Calculated properties

Crystal  Space group  Case  Method  Remark  Calculated band gap [eV]  experimental value
K3NdV2O8  P21/m  -  GW (G0W0 from r²SCAN)  4f levels left out  6.26  -
PSbTe3  C2/m  -  r²SCAN+D3(BJ)  -  0.00  -
Au3LiZn2  P4/mmm  -  HISS  -  0.00  -
CrPt2  Immm  -  DFT (LDA)  not the ground state; doubtful  0.00  -
GeO8Pb5  P-1  (001) plane strained biaxially by +1%  hybrid DFT (HSE06)  -  3.26  -
K2CdBr2Cl2  C2/m  -  DD-r²SCANH  -  6.38  -
L21 Fe2GaV  -  (001) plane strained biaxially by -2.25%  DFT (LDA)  -  0.00  -
F3Sc  P-3m1  -  B1WC  -  7.71  -
α-B3BiO6  -  structure from r2SCAN relaxation  HSE06, changed by as much as spin-orbit coupling changes the semilocal one  -  4.86  band gap 4.55 eV (single crystal)
HgLiNpO5  C2/c  -  hybrid DFT (HSE06)  -  2.67  -
La12Mg3Sc  P4/mmm  -  DFT (r2SCAN)  -  0.00  -
CuAu-ordered GaInP2  -  +0.5% axial strain in the [001] direction  DD-r²SCANH  -  1.79  unstrained GaInP2 (phase not stated): band gap 1.8 eV
BRh3Sb  P-1  -  DFT (r2SCAN)  -  0.00  -
Li12N12U3W  Im-3m  -  DFT (r2SCAN)  -  0.29  -
S  C2/c  pressure: 8 GPa  DFT (r2SCAN)  -  1.82  S (orthorhombic, Fddd) at ambient pressure: band gap 2.6 eV
RhSSb  Pmn21  fixed RhAsS cell  revTPSS  doubtful: the gap is so narrow that the bands may be crossed or inverted  0.10  -
KNaLi2Be4P4  C2/m  -  PBE0  -  2.65  -
Li2N2Ti  P-3m1  -  HISS  -  2.47  -
As2PtRb2  Cmcm  -  r²SCAN+rVV10  -  0.58  -
MgSc2Se  R-3m  (11-20) face, 5.4 Å thin film  DFT (r2SCAN)  -  0.00  -
AlC2Mo4Ti  P-6m2  fixed TiNb4AlC2 cell  hybrid DFT (HSE06)  -  0.00  -
F6MnTi  Fm-3m  (001) face, 15.8 Å thin film  HISS  -  4.92  -
BaIn2O4  Fd-3m  pressure: 6 GPa  DSH  -  4.52  BaIn2O4 (monoclinic, P21/c) at ambient pressure: band gap 2.8 eV (powder, diffuse reflectance)
Co2CrO24P6V3  P1  -  hybrid DFT (HSE06)  -  1.50  -